DFT results

At the r2SCAN meta-GGA level, GeHLiSr<sub>2</sub> (P2<sub>1</sub>/m) shows a volume of 23.9 Å³/atom.

According to r2SCAN+SOC, L12 Rh<sub>3</sub>Sc has a volume of 14.8 Å³/atom. In experiments on Rh3Sc (Pm-3m), the volume is 14.81 Å³/atom (diffraction).

At the SCAN+rVV10 level, VSn2Se4Te2 (C2/m) (remark: not the ground state) shows a volume of 25.4 Å³/atom.

At the r2SCAN meta-GGA level, Sc4Pd7Ga6 (Im-3m) shows a volume of 16.5 Å³/atom.

According to r2SCAN meta-GGA, Al<sub>5</sub>Ti (P6<sub>3</sub>22) has a volume of 16.0 Å³/atom.

According to r2SCAN+rVV10, Bi<sub>3</sub>La (Cmcm) has a volume of 32.4 Å³/atom.

At the CHGNet 0.3.0 (machine-learned potential) level, Al<sub>3</sub>Hf<sub>4</sub>Ti (Fmmm) shows a volume of 19.2 Å³/atom.

At the r2SCAN+D3(BJ) level, PtS<sub>6</sub>SnTi (R3) shows a volume of 20.8 Å³/atom.

At the r2SCAN+U+rVV10 level, Cu2PuBr6 (P21/c) shows a volume of 28.1 Å³/atom.

At the r2SCAN meta-GGA level, hexagonal Si<sub>2</sub>W (P6<sub>2</sub>22) (+2% biaxial strain in the (10-10) plane) shows a volume of 13.8 Å³/atom. As measured, unstrained Si2W (I4/mmm) has a volume of 13.48 Å³/atom (diffraction).

According to B3LYP, B<sub>6</sub>Eu (Pm-3m) has a volume of 10.5 Å³/atom. Experiment gives it a volume of 10.51 Å³/atom (diffraction).

At the r2SCAN+rVV10 level, BaHgS<sub>2</sub> (Pmc2<sub>1</sub>) shows a volume of 27.8 Å³/atom. Measurements on it find a volume of 27.86 Å³/atom (296 K, diffraction).

According to r2SCAN meta-GGA, CdHgS2 (I-42d) has a volume of 25.7 Å³/atom.

At the r2SCAN meta-GGA level, CaCuSScTe<sub>2</sub> (Cmcm) shows a volume of 23.6 Å³/atom.

At the DFT (PBEsol) level, Fe3Ge (Fm-3m) (+0.5% uniaxial strain along [111]) shows a volume of 11.2 Å³/atom. In the lab, unstrained Fe3Ge (P63/mmc) shows a volume of 12.21 Å³/atom (diffraction).

At the r2SCAN meta-GGA level, Ba<sub>8</sub>La<sub>15</sub>O<sub>32</sub>Ti (C2/m) shows a volume of 20.1 Å³/atom.

According to r2SCAN meta-GGA, Ag<sub>2</sub>PtSc<sub>8</sub> (C2/m) has a volume of 21.7 Å³/atom.

At the r2SCANh level, FLaN<sub>2</sub>Si (C222<sub>1</sub>) shows a volume of 13.7 Å³/atom.

At the DFT-LDA level, GeBi2Se4 (R-3m) (at 0.5 GPa) shows a volume of 25.2 Å³/atom.

According to r2SCAN+D4+SOC, As<sub>2</sub>Cd<sub>2</sub>PSbSi<sub>2</sub> (C2) (+2% uniaxial strain along [010]) has a volume of 24.5 Å³/atom.

At the PET-MAD-S 1.6 (machine-learned potential) level, ordered Ga<sub>0.75</sub>Al<sub>0.25</sub>N (P3m1) (+0.8% uniaxial strain along [0001]) shows a volume of 11.2 Å³/atom.

At the r2SCAN+rVV10 level, BaMgAsF (R-3m) shows a volume of 24.0 Å³/atom.

According to r2SCAN meta-GGA, CrPd<sub>2</sub> (Immm) has a volume of 14.7 Å³/atom.

According to r2SCAN meta-GGA, HgSe<sub>3</sub>SnZn (P3m1) has a volume of 23.0 Å³/atom.

According to r2SCAN0, orthorhombic InLiS<sub>2</sub> has a volume of 22.6 Å³/atom. When InLiS2 (Pna21) is measured, the volume is 22.43 Å³/atom (diffraction).

According to DFT-LDA, Ag<sub>4</sub>Au<sub>3</sub>Mg<sub>2</sub> (C2/m) has a volume of 16.5 Å³/atom.

At the HSEsol level, Al<sub>7</sub>Sn<sub>3</sub> (C2/m) shows a volume of 19.5 Å³/atom.

According to r2SCAN+rVV10, C<sub>12</sub>H<sub>10</sub>CdN<sub>2</sub>O<sub>8</sub> (P2/c) has a volume of 9.7 Å³/atom.

At the HSE06 hybrid DFT level, SY<sub>2</sub> (P6<sub>3</sub>mc) shows a volume of 25.9 Å³/atom.

At the DFT (PBEsol) level, Sr2FeCrSe6 (Fm-3m) shows a volume of 22.9 Å³/atom.

According to r2SCAN meta-GGA, Ni<sub>4</sub>Y<sub>3</sub> (Cmcm) has a volume of 18.1 Å³/atom.

At the r2SCAN meta-GGA level, GeIr<sub>2</sub>Ni<sub>8</sub> (C2/m) shows a volume of 11.5 Å³/atom.